DFT results

| Formula | Space group | System | Theory | Remark | Result | expt. |
|---|---|---|---|---|---|---|
| Fe6NbGe6 | P6/mmm | - | r²SCAN | - | vibrational entropy at 50 K 21 J/(mol K); vibrational entropy at 100 K 103 J/(mol K); vibrational entropy at 200 K 264 J/(mol K); vibrational entropy at 298 K 380 J/(mol K); vibrational entropy at 600 K 597 J/(mol K); vibrational entropy at 1000 K 760 J/(mol K) | - |
| SnGaIrSr | R3m | - | r²SCAN | - | formation energy relative to the convex hull 89 meV per atom; E_coh 4.32 eV per atom; density of states at the Fermi level 0.63 per eV per atom; Sommerfeld parameter γ from the bare DOS at E_F 5.92 mJ/(mol K²); calculated density 8.06 g/cm^3; formation energy per atom including spin-orbit coupling -0.562 eV per atom | - |
| HfTa2Pd9 | I4/mmm | - | r²SCAN | - | formation energy relative to the convex hull 19 meV per atom; E_coh 5.53 eV per atom; density of states at the Fermi level 0.31 per eV per atom; Sommerfeld parameter γ from the bare DOS at E_F 8.9 mJ/(mol K²); calculated density 13.45 g/cm^3; formation energy per atom including spin-orbit coupling -0.597 eV per atom | - |
| AlMnB | Cmmm | - | PBEsol+DMFT | - | electronic heat capacity coefficient 6.162 mJ/(mol K²) | - |
| amorphous Hf36La26Si26Ti12 oxide | - | - | r2SCAN+rVV10 | a learned potential made the glass | vibrational entropy at 300 K 2.37 k_B per atom; zero-point vibrational energy (ZPVE) 74.2 meV per atom | - |
| VTa6Ti2 | C2/m | - | r²SCAN | - | formation energy relative to the convex hull 79 meV per atom; E_coh 6.81 eV per atom; density of states at the Fermi level 1.36 per eV per atom; Sommerfeld parameter γ from the bare DOS at E_F 28.80 mJ/(mol K²); calculated density 13.01 g/cm^3; formation energy per atom including spin-orbit coupling 0.046 eV per atom | - |
| VTi2S3 | P6322 | - | PBEsol+DMFT | - | electronic heat capacity coefficient 11.178 mJ/(mol K²) | - |
| Cu2Ca6Si7 | C2/m | - | r²SCAN | - | formation energy relative to the convex hull 99 meV per atom; E_coh 4.00 eV per atom; density of states at the Fermi level 0.29 per eV per atom; Sommerfeld parameter γ from the bare DOS at E_F 10.3 mJ/(mol K²); calculated density 2.98 g/cm^3 | - |
| Au10Cu2La | Fmmm | - | r²SCAN | - | formation energy relative to the convex hull 9 meV per atom; E_coh 3.81 eV per atom; density of states at the Fermi level 0.31 per eV per atom; Sommerfeld parameter γ from the bare DOS at E_F 9.5 mJ/(mol K²); calculated density 15.65 g/cm^3; formation energy per atom including spin-orbit coupling -0.276 eV per atom | - |
| Zn4Cu3Fe | P4/mmm | - | r²SCAN | - | formation energy relative to the convex hull 31 meV per atom; E_coh 2.85 eV per atom; density of states at the Fermi level 0.32 per eV per atom; Sommerfeld parameter γ from the bare DOS at E_F 6.00 mJ/(mol K²); calculated density 8.44 g/cm^3 | - |
| Mn3PS8 | R-3m | - | r2SCAN+rVV10 | - | heat capacity at constant volume (50 K) 31 J/(mol K); heat capacity at constant volume (100 K) 112 J/(mol K); heat capacity at constant volume (200 K) 221 J/(mol K); heat capacity at constant volume (298 K) 259 J/(mol K); heat capacity at constant volume (600 K) 289 J/(mol K); heat capacity at constant volume (1000 K) 295 J/(mol K) | - |
| ZnRuBa2O6 | Fm-3m | +2% [111] uniaxial strain, lateral dimensions fixed | PBEsol+DMFT | not the ground state | electronic heat capacity coefficient 49.34 mJ/(mol K²) | - |
| Al11La | I41/amd | - | r2SCAN, harmonic, at constant volume | - | isochoric heat capacity at 298 K from r2SCAN harmonic lattice dynamics 271 J/(mol K) | - |
| Nb7B6C3 | Cmmm | - | r²SCAN | - | mean atomic volume V_at (T = 300 K) 10.65 A^3/atom; mass density at 300 K 7.32 g/cm^3; bulk modulus K_0 in the static approximation 293 GPa; volumetric elastic modulus at 0 K 287 GPa; volumetric elastic modulus at 300 K 284 GPa; constant-pressure heat capacity at 300 K 285 J/(mol K) | volume = 10.53 Å³/atom (diffraction) |
| Pt3W5 | Cmmm | - | r²SCAN | - | formation energy relative to the convex hull 99 meV per atom; E_coh 7.21 eV per atom; density of states at the Fermi level 0.57 per eV per atom; Sommerfeld parameter γ from the bare DOS at E_F 10.80 mJ/(mol K²); calculated density 20.24 g/cm^3; formation energy per atom including spin-orbit coupling -0.083 eV per atom | - |
| Ti3As2 | Pnma | - | r²SCAN | - | formation energy relative to the convex hull 0.0 meV per atom; E_coh 4.98 eV per atom; density of states at the Fermi level 0.48 per eV per atom; Sommerfeld parameter γ from the bare DOS at E_F 5.70 mJ/(mol K²); calculated density 5.89 g/cm^3 | - |
| SnNp2F11 | Ibam | - | r2SCAN+U | - | formation energy relative to the convex hull 119 meV per atom; density of states at the Fermi level 0.44 per eV per atom; Sommerfeld parameter γ from the bare DOS at E_F 14.7 mJ/(mol K²); calculated density 5.90 g/cm^3; total DOS at the Fermi energy calculated with SOC 0.45 per eV per atom | - |
| NaCl-type PaN | - | - | r2SCAN, harmonic | - | first phonon band gap edge ratio from r2SCAN (upper/lower, 1 when there is no gap) 1.86; phonon zero-point energy computed with the r2SCAN functional 48.6 meV per atom; vib. entropy (298 K, r2SCAN) 50.8 J/(mol K) | - |
| Pt4FeSr2Ge3 | P-4m2 | - | r²SCAN | - | formation energy relative to the convex hull 42 meV per atom; E_coh 5.02 eV per atom; density of states at the Fermi level 0.51 per eV per atom; Sommerfeld parameter γ from the bare DOS at E_F 12.0 mJ/(mol K²); calculated density 10.5 g/cm^3; formation energy per atom including spin-orbit coupling -0.735 eV per atom | - |
| Ti3Se4 | C2/m | +1.5% uniaxial strain along [001] | PBEsol+DMFT | - | electronic heat capacity coefficient 22.253 mJ/(mol K²) | - |
| Ga5Zn2 | R-3m | - | r²SCAN | - | formation energy relative to the convex hull 105 meV per atom; E_coh 2.34 eV per atom; density of states at the Fermi level 0.34 per eV per atom; Sommerfeld parameter γ from the bare DOS at E_F 5.60 mJ/(mol K²); calculated density 6.32 g/cm^3 | - |
| GeV4Te8 | F-43m | - | r2SCAN+rVV10 | - | formation energy relative to the convex hull 56 meV per atom; E_coh 3.82 eV per atom; density of states at the Fermi level 1.04 per eV per atom; Sommerfeld parameter γ from the bare DOS at E_F 32.0 mJ/(mol K²); calculated density 6.27 g/cm^3; formation energy per atom including spin-orbit coupling -0.443 eV per atom | - |
| In2Sr3As4 | C2/c | - | r2SCAN+rVV10 | - | heat capacity at constant volume (50 K) 98.1 J/(mol K); heat capacity at constant volume (100 K) 170.1 J/(mol K); heat capacity at constant volume (200 K) 207.9 J/(mol K); heat capacity at constant volume (298 K) 216.9 J/(mol K); heat capacity at constant volume (600 K) 222.3 J/(mol K); heat capacity at constant volume (1000 K) 224.1 J/(mol K) | - |
| alpha-NaFeO2-type BiKS2 | - | - | r2SCAN+rVV10 | - | heat capacity at constant volume (50 K) 36.4 J/(mol K); heat capacity at constant volume (100 K) 69.2 J/(mol K); heat capacity at constant volume (200 K) 90.0 J/(mol K); heat capacity at constant volume (298 K) 95.2 J/(mol K); heat capacity at constant volume (600 K) 98.4 J/(mol K); heat capacity at constant volume (1000 K) 99.2 J/(mol K) | - |
| GaCuTi6 | P4/mmm | - | a learned potential, harmonic, at constant volume, without any electrons' part, on a structure that the potential relaxed and DFT didn't | - | harmonic heat capacity at 298 K by a learned potential 185.6 J/(mol K) | - |
| GaCo3Y4 | Pmm2 | - | r²SCAN | - | formation energy relative to the convex hull 82 meV per atom; E_coh 4.39 eV per atom; density of states at the Fermi level 0.75 per eV per atom; Sommerfeld parameter γ from the bare DOS at E_F 14.16 mJ/(mol K²); calculated density 5.77 g/cm^3 | - |
| D03 Mn3Si | - | - | r²SCAN | - | formation energy relative to the convex hull 80 meV per atom; E_coh 3.79 eV per atom; density of states at the Fermi level 0.52 per eV per atom; Sommerfeld parameter γ from the bare DOS at E_F 4.92 mJ/(mol K²); calculated density 7.12 g/cm^3 | Sommerfeld coefficient = 68.8 mJ/(mol K²) (roughly, at low temperatures, from the heat capacity, on a polycrystal), density = 6.6 g/cm³ (cubic, theoretical density) |
| InNiCoSb | Pmn21 | - | PBEsol+DMFT | - | electronic heat capacity coefficient 8.056 mJ/(mol K²) | - |
| TiZnMg2 | P4/mmm | - | PBEsol+DMFT | - | electronic heat capacity coefficient 14.860 mJ/(mol K²) | - |
| ScGdGe | I4/mmm | - | r²SCAN | - | formation energy relative to the convex hull 21 meV per atom; E_coh 4.82 eV per atom; density of states at the Fermi level 0.44 per eV per atom; Sommerfeld parameter γ from the bare DOS at E_F 3.12 mJ/(mol K²); calculated density 6.45 g/cm^3 | - |
| Al5Yb7Ge8 | C2/m | - | r²SCAN | - | formation energy relative to the convex hull 0.0 meV per atom; E_coh 3.83 eV per atom; density of states at the Fermi level 0.54 per eV per atom; Sommerfeld parameter γ from the bare DOS at E_F 25.6 mJ/(mol K²); calculated density 7.59 g/cm^3; formation energy per atom including spin-orbit coupling -0.678 eV per atom | - |
| Zn2MgSc | Cmcm | - | r²SCAN | - | formation energy relative to the convex hull 50 meV per atom; E_coh 2.45 eV per atom; density of states at the Fermi level 0.48 per eV per atom; Sommerfeld parameter γ from the bare DOS at E_F 4.48 mJ/(mol K²); calculated density 4.68 g/cm^3 | - |